At the PBE+U level, MnV2O4 (space group Fd-3m) shows an E$_{f}$ of -2.40 eV per atom.
At the r2SCAN+rVV10 level, C3H3O3N2Br (space group P21/m) shows a second-order elastic constant C$_{44}$ of 3.4 GPa, a second-order elastic constant C$_{55}$ of 18.2 GPa, a second-order elastic constant C$_{66}$ of 2.9 GPa, a second-order elastic constant C$_{15}$ of -1.6 GPa, a second-order elastic constant C$_{25}$ of 2.3 GPa and a second-order elastic constant C$_{35}$ of -3.6 GPa.
According to r2SCAN+U+rVV10 shifted to the HSE06 gap, NaTlFe$_{2}$I$_{8}$ (space group C2/m) has a calculated offset of the absorption onset above the band gap of 0.10 eV, a direct absorption onset at α = 10 μm⁻¹ of 2.28 eV, a direct absorption coefficient at 589 nm of 0.22 per μm and a maximum theoretical PV efficiency for a 0.5-micrometer-thick absorber (direct absorption only) of 19.0 %.
According to r2SCAN+rVV10 with HSE06 band edges, a P-on-S substitution ($\mathrm{P_{S}}$) in Rb$_{2}$Pt$_{3}$S$_{4}$ (space group Fmmm) (in the growth that favours it most) has a formation energy ΔE$_{f}$ with the Fermi level at the center of the bandgap of 1.07 eV.
At the r²SCAN level, orthorhombic ditungsten carbide shows a second-order elastic constant C$_{11}$ of 550 GPa, a second-order elastic constant C$_{12}$ of 266 GPa, a second-order elastic constant C$_{13}$ of 287 GPa, a second-order elastic constant C$_{22}$ of 567 GPa, a second-order elastic constant C$_{23}$ of 195 GPa and a second-order elastic constant C$_{33}$ of 570 GPa.
Measurements on CBrN (Pmmn) find a formation enthalpy of 33.58 kcal/mol (298 K). According to r2SCAN+D3(BJ)-ATM, CBrN (space group Pmmn) has an E$_{f}$ of 0.38 eV per atom.
According to r2SCAN+rVV10, AgHgI$_{2}$ (space group P-1) has a second-order elastic constant C$_{11}$ of 31.4 GPa, a second-order elastic constant C$_{12}$ of 15.3 GPa, a second-order elastic constant C$_{13}$ of 17.6 GPa, a second-order elastic constant C$_{22}$ of 20.3 GPa, a second-order elastic constant C$_{23}$ of 12.5 GPa and a second-order elastic constant C$_{33}$ of 25.4 GPa.
At the r²SCAN level, the (100) surface of Co$_{7}$Al$_{12}$ (space group P-1) (terminated by Co over 2 Al) shows a site-projected magnetic moment of the outermost Co atoms of 1.65 Bohr magnetons.
According to r²SCAN, MnPd$_{6}$Cu$_{2}$ (space group C2/m) (remark: metallic, and in good metals electrons carry most of the heat) has a ratio of bulk to shear moduli (K/G) of 3.05, a longitudinal wave speed c$_{L}$ of 4.77 km/s, a transverse wave speed c$_{T}$ of 2.27 km/s, a mean sound velocity v$_{m}$ of 2.56 km/s, a Debye temperature θ$_{D}$ of 315 K and a minimum lattice thermal conductivity of 0.88 W m-1 K-1.
According to r2SCAN with HSE06 band edges, Zr on Y's site in YAG (Y3Al5O12) (space group Ia-3d) has a zero-phonon line (ZPL) for hole capture at q = 0 of 4.98 eV, an E$_{rel}$ (h⁺ capture at q = 0) of 0.95 eV, a ⟨ħω⟩ (h⁺ capture, initial q = 0) of 73 meV, a lower limit on the Huang–Rhys factor for hole capture by a center of charge 0 of 13.0, a classical hole capture barrier (q = 0) of 4.26 eV and a luminescence peak if a centre of charge 0 captures a hole radiatively of 4.02 eV.
According to r²SCAN, SrRhCuIn (space group R3m) has a per-atom electron population of the occupied Rh(4d) states of 8.7, a rhodium 4d band centre (filled states only, Fermi level at zero) of -1.93 eV, a per-atom electron population of the occupied Cu(3d) states of 9.8, a copper 3d band centre (filled states only, Fermi level at zero) of -3.01 eV, a per-atom electron population of the occupied In(5s) states of 1.4 and an indium 5s band centre (filled states only, Fermi level at zero) of -6.12 eV.
According to GGA-PBEsol, ScCrMo$_{4}$ (space group C2/m) has a mean atomic volume of 15.2 A^3/atom.
As measured, FeP (Pnma) has a bulk modulus of 205 GPa (MnP-type orthorhombic, high-pressure diffraction). According to r²SCAN, murashkoite (iron monophosphide) has a B$_{0}$ of 170 GPa.
At the HSE06 level, the (110) surface of HfZn$_{2}$Ga$_{2}$ (space group Cmcm) (7.6 Å film) (remark: doubtful) shows a mean density of states in a window of roughly ±0.2 eV centred on E$_{F}$ of 0.241 states/eV per atom.
At the r²SCAN level, Pu$_{2}$TcPt$_{3}$Si$_{4}$ (space group P-4m2) shows a magnetic moment of 0.00 μB/atom.
At the r²SCAN level, Ag8Sb (space group I4/mmm) shows a modulus of elasticity in shear of 22.7 GPa, a modulus of elasticity in tension of 63.1 GPa, a Poisson's ratio (μ) of 0.39, a calculated density of 10 g/cc, a bulk modulus B of 95.6 GPa and a Ranganathan–Ostoja-Starzewski anisotropy index of 1.9.